First-principles data

We ran DFT (r2SCAN) on tetragonal CeRu₂Si₂ (I4/mmm) and found that its Ce 5d orbital occupancy per atom is 2.2, its occupied Ce 5d band centre relative to EF is -2.73 eV, its Ce 4f orbital occupancy per atom is 1.1, its occupied Ce 4f band centre relative to EF is -0.54 eV, its Ru 4d orbital occupancy per atom is 7.5 and its occupied Ru 4d band centre relative to EF is -2.51 eV.
We ran HSE06, with the vacuum from r2SCAN on the triclinic GaAlAs₂O₈(010) surface (P-1) and found that its HSE06 depth of the valence band maximum below the vacuum level is 10.10 eV and its surface HSE06 electron affinity is 5.95 eV.
We ran r2SCAN+U on o-LuMnO₃ and found that its F_vib(50 K) is 63 meV per atom, its F_vib(100 K) is 61 meV per atom, its F_vib(200 K) is 52 meV per atom, its F_vib(298 K) is 34 meV per atom, its F_vib(600 K) is -54 meV per atom and its F_vib(1000 K) is -228 meV per atom.
When trigonal Ag₂FeAlO₄ (P-3m1) is calculated with r2SCAN+U, the effective mass of electrons in the (001) plane is 1.7 m_0 and the me* along c is 0.43 m_0.
When holes in the valence band of orthorhombic Rb₂LiPO₄ (Cmc2₁) is calculated with HSE06 with spin–orbit coupling (remark: The holes are so heavy that they may hop rather than move in bands, which the calculation assumes), the maximum PF/τ at room temperature is 13 ×10¹⁰ W/(m K² s), the maximum PF/τ at 600 K is 15 ×10¹⁰ W/(m K² s) and the maximum PF/τ at 900 K is 14 ×10¹⁰ W/(m K² s).
We ran vdW-DF2 on β-Nb₃Br₈ (remark: in its own antiferromagnetic order) and found that its magnetization M is 0.00 Bohr magnetons per atom.
We ran DFT (PBEsol) on a neutral Ga vacancy in VRh2Ga (P4/mmm) (32-atom cell, from the pure elements) and found that its formation enthalpy is 2.08 eV.
When cubic ZrN(100) grown on tetragonal HgCdTe₂(001) [zincblende (100)] is calculated with r2SCAN+rVV10, the minimum interfacial distance is 2.87 Å and the interface dipole potential step ΔV is -2.25 eV.
We ran r2SCAN+U on triclinic Mn₃₅Sb₂O₄₀ (P-1) and found that its theoretical Eg is 0.45 eV.
We ran r2SCAN+SOC on tetragonal TaTi₂Mo₁₃ (P4/mmm) and found that its volume per atom is 15.7 Å3/atom.
When Pm-3m MgPd(100) on I4/mcm Ba3SiO5(001) is calculated with r2SCAN+rVV10, the minimum interfacial distance is 2.18 Å and the interface dipole potential step ΔV is 3.05 eV.
When Y2Ru2CP2 (C2/m) is calculated with DFT (r2SCAN), the C46 is -11.3 GPa.
In the lab, Cs3Cu2I5 (Pnma) shows a volume of 42.57 Å³/atom (diffraction). When orthorhombic Cs₃Cu₂I₅ (Pnma) is calculated with DFT (PBE), the volume per atom is 45.9 Å3/atom.
When orthorhombic Cs₃ScAs₂ (Ibam) is calculated with r2SCAN+rVV10 shifted to the HSE06 gap, the theoretical absorption threshold measured from the band-gap energy is 0.43 eV, the direct optical absorption onset E_onset at 10 μm⁻¹ is 2.32 eV, the α at 589 nm (direct transitions only) is 3.0 per μm and the ideal solar conversion efficiency of a 0.5 micron thick PV cell without phonon-assisted absorption is 19.2 %.
We ran r2SCAN+rVV10 shifted to the HSE06 gap on triclinic C₂₆H₂₄Br₂CoN₄O₈ (P-1) and found that its n∞ is 1.72, its high-frequency dielectric constant ε∞ is 2.97, its n(589 nm) is 1.76, its long-wavelength birefringence is 0.235, its birefringence at a wavelength of 589 nm is 0.258 and its Abbe's number is 26.
When Zn4SeS3 (P-43m) is calculated with DFT (r2SCAN), the dE_g/dT due to thermal expansion at room temperature is -0.08 meV/K, the ΔEg from zero-point lattice expansion is -21 meV and the implicit (lattice dilation) shift of Eg at room temperature from its static-lattice value is -34 meV.